DFT results

Al₀.₃₇₅Ga₀.₆₂₅N/In₀.₂₅Ga₀.₇₅N, coherently strained to (0001)-oriented In₀.₁₂₅Ga₀.₈₇₅N by HSE06+SOC (remark: this method failed a lab check: barrier for holes) -> valence band discontinuity ΔEv (positive if higher in the first layer) -0.350 eV
BaWO₄ [Cmcm], negative charge carriers (e⁻) by HSE06+SOC -> peak τ-scaled power factor σS²/τ at 300 K under the constraint abs(S) ≥ 100 μV K⁻¹ 3.5 ×10¹⁰ W/(m K² s)
Ca₃YCoHf₅Ti₆O₂₈ [P1] by r2SCAN+rVV10 -> formation energy -3.50 eV per atom
Ba₅Si₂N₆ [P2₁2₁2₁], (010) face, terminated by Ba over Ba, N and N, from the bulk band edges by r²SCAN (remark: The ionisation energy lies outside the usual range, so it may be wrong) -> surface ionisation energy 1.50 eV
LaYTe₃ [Cmcm], F dopant on a Te site, 8f lattice site located at 0, 0.35, 0.56 by r2SCAN+rVV10 with HSE06 band edges -> transition level ε(+/0) measured from the VBM 0.55 eV, transition level ε(+/0) measured down from the CBM 0.02 eV
ZrIr [Cmcm] by r²SCAN -> cell volume per atom 18.3 Å³ per atom; vs experimental value: ZrIr (Pm-3m): volume 18.26 Å³/atom (diffraction)
KCu₂Se₂ [I4/mmm] by r²SCAN -> Fermi-level DOS projected onto Cu 3d orbitals (per eV per Cu atom) 0.49, Fermi-level DOS projected onto Se 4p orbitals (per eV per Se atom) 0.75
reidite (ZrSiO4) [I41/a] by r²SCAN -> Froehlich coupling parameter of the electron polaron 6.91, valence-band Fröhlich constant 3.65, polaron binding energy for holes 320 meV, mean longitudinal optical phonon energy 84 meV
Sn₄RuP₄ [P1] by PET-MAD-S 1.6 (machine-learned potential) -> formation energy -0.23 eV per atom
Bi₂O₂(BO₃) [Cmc2₁] by r²SCAN -> Fermi-level DOS projected onto Bi 6s orbitals (per eV per Bi atom) 0.20, Fermi-level DOS projected onto Bi 6p orbitals (per eV per Bi atom) 0.025, Fermi-level DOS projected onto B 2p orbitals (per eV per B atom) 0.011, Fermi-level DOS projected onto O 2p orbitals (per eV per O atom) 0.34
PbZnSe2, sheet, two layers, turned 180°, Se over Se by LDA (remark: doubtful) -> work function 2.90 eV
WC-type NbN [P6̄m2], (0001) face, terminated by a half layer of N over Nb by r²SCAN -> work function 5.49 eV; vs experimental value: NbN (phase not stated): work function 3.92 eV
Ba₃ZnON₂ [P4/mmm] by r²SCAN -> energy spacing of the two uppermost valence bands 0.00 eV
IrTe₂ [C2/m] by r²SCAN -> ħΩ_p 2.1 eV, vF,rms 0.49 ×10⁶ m/s, logarithmic moment ωln of the Eliashberg function 13 meV, λ-weighted rms phonon frequency √⟨ω²⟩ 16 meV, product λ⟨ω²⟩ of electron-phonon coupling strength and mean-square phonon energy 28 meV², phonon energy at which the cumulative electron-phonon coupling λ(ω) reaches half its total 14 meV; vs experimental value: IrTe2 (P-3m1): plasma energy 4.84 eV (single crystal, in the basal plane, 300 K, reflectance)
Na₂Ca₃Si₆O₁₆ [P1̄], N dopant on an O site, 2i, frac. coords. 0.28 0.02 0.54, growth conditions minimizing the defect's E_form by r2SCAN with HSE06 band edges -> E_form at the VBM (q = +1) 3.20 eV, E_form at the VBM (q = 0) 2.60 eV, E_form at the VBM (q = -1) 5.03 eV
K2MnF6 [P63mc], (10-10) surface, ending in half a plane of K over F, from the bulk band edges by r2SCAN+U -> surface ionisation energy 7.78 eV